monoclinic Ag2GeS3 [P21/c] was studied in r²SCAN, quasi-harmonic to first order, at constant pressure, with the electrons' part, if any, where its r2SCAN-calculated heat capacity Cp at room temperature equals 141.6 J/(mol K).
orthorhombic Mg8RhSn2 intermetallic [Immm] was studied in DFT (r2SCAN), where its E_above_hull equals 54 meV atom⁻¹, its cohesive energy (E_coh) equals 2.55 eV per atom, its electronic density of states at the Fermi level N(EF) equals 0.33 per eV per atom, its bare Sommerfeld coefficient equals 8.5 mJ/(mol K²), its theoretical density equals 3.80 g/cm3 and its SOC-corrected formation energy equals -0.221 eV per atom.
Sc2NiAs [Amm2] was studied in PBEsol+DMFT, where its Sommerfeld coefficient equals 5.360 mJ/(mol K²).
Within DFT-PBEsol, V3Cu [Cmmm] is found to have a min. optical phonon freq. at Γ (imag. as negative) of 93.78 1/cm, an average linear thermal expansion coefficient at room temperature of 9.041 ×10⁻⁶ K⁻¹, a macroscopic Grüneisen parameter at room temperature of 1.637, a constant-pressure heat capacity at room temperature of 95.24 J/(mol K) and an entropy at 298.15 K of 111.88 J/(mol K).
Within PBEsol+DMFT, Nb4Ru3Mo2 [P-3m1] is found to have a Sommerfeld coefficient of 30.447 mJ/(mol K²).
Within DFT (r2SCAN), monoclinic Cu8O7 (copper oxide) [Cm] is found to have a phonon entropy at 50 K of 32 J/(mol K), a phonon entropy at 100 K of 102 J/(mol K), a phonon entropy at 200 K of 237 J/(mol K), a phonon entropy at 298 K of 348 J/(mol K), a phonon entropy at 600 K of 579 J/(mol K) and a phonon entropy at 1000 K of 762 J/(mol K).
Within PBEsol+DMFT, CaRhPtGa2 [P4/nmm] is found to have a Sommerfeld coefficient of 4.235 mJ/(mol K²).
rhombohedral Cr2S3 was studied in DFT (r2SCAN), where its heat capacity Cv at 50 K equals 13.5 J/(mol K), its heat capacity Cv at 100 K equals 49.5 J/(mol K), its heat capacity Cv at 200 K equals 93.5 J/(mol K), its heat capacity Cv at 298 K equals 109.0 J/(mol K), its heat capacity Cv at 600 K equals 120.5 J/(mol K) and its heat capacity Cv at 1000 K equals 123.0 J/(mol K).
Within DFT (r2SCAN), Ni2In2Ga [Immm] is found to have an E_above_hull of 69 meV atom⁻¹, a cohesive energy (E_coh) of 3.61 eV per atom, an electronic density of states at the Fermi level N(EF) of 0.40 per eV per atom, a bare Sommerfeld coefficient of 4.70 mJ/(mol K²) and a theoretical density of 8.68 g/cm3.
HfCo4Ga3 [I4/mmm] was studied in PBEsol+DMFT, where its Sommerfeld coefficient equals 18.192 mJ/(mol K²).
Within DFT (r2SCAN), hexagonal PtGe (platinum germanide) [P63/mmc] is found to have an E_above_hull of 33 meV atom⁻¹, a cohesive energy (E_coh) of 5.22 eV per atom, an electronic density of states at the Fermi level N(EF) of 0.41 per eV per atom, a bare Sommerfeld coefficient of 1.92 mJ/(mol K²), a theoretical density of 12.98 g/cm3 and a SOC-corrected formation energy of -0.409 eV per atom. Experiment gives PtGe (Pnma) a Sommerfeld coefficient of 1.39 mJ/(mol K²) (below 6 K, from the heat capacity, on a polycrystal) and a formation enthalpy of -90.79 kJ/mol (direct synthesis calorimetry).
Within DFT (r2SCAN), rhombohedral Y2PtAl3 intermetallic [R-3m] is found to have an E_above_hull of 48 meV atom⁻¹, a cohesive energy (E_coh) of 4.98 eV per atom, an electronic density of states at the Fermi level N(EF) of 0.53 per eV per atom, a bare Sommerfeld coefficient of 7.44 mJ/(mol K²), a theoretical density of 6.51 g/cm3 and a SOC-corrected formation energy of -0.859 eV per atom.